Simulation summary

r2SCAN+rVV10 predicts that AuBiSr (P63/mmc) has an elastic constant C11 of 117 GPa, an elastic constant C12 of 65.9 GPa, an elastic constant C13 of 19.9 GPa, an elastic constant C33 of 56.8 GPa and an elastic constant C44 of 21.3 GPa.
HSE06 gives Al2B2P3As (P3m1) a calculated minimum direct energy gap of 0.996 eV.
PBEsol+DMFT gives Fe2Sb (P4/nmm) a calculated E_gap of 0.00 eV.
optB88-vdW predicts that hexagonal close-packed zirconium has an orientation-averaged shear modulus G of 31.7 GPa, a Young's modulus of a randomly oriented polycrystal of 85.7 GPa, an orientation-averaged Poisson's ratio of 0.352, an elastic tensor component C11 of 144 GPa, an elastic tensor component C12 of 67.4 GPa and an elastic tensor component C13 of 71.0 GPa. Experimentally, it has a shear modulus of 35 GPa (hcp), a Young's modulus of 96 GPa (hcp), a Poisson's ratio of 0.33 (α, hcp, polycrystal), a C11 of 143.4 GPa (single crystal, ultrasonic), a C12 of 72.8 GPa (hcp, single crystal, 298 K) and a C13 of 65.4 GPa (alpha, hcp, single crystal, 292.85 K, adiabatic).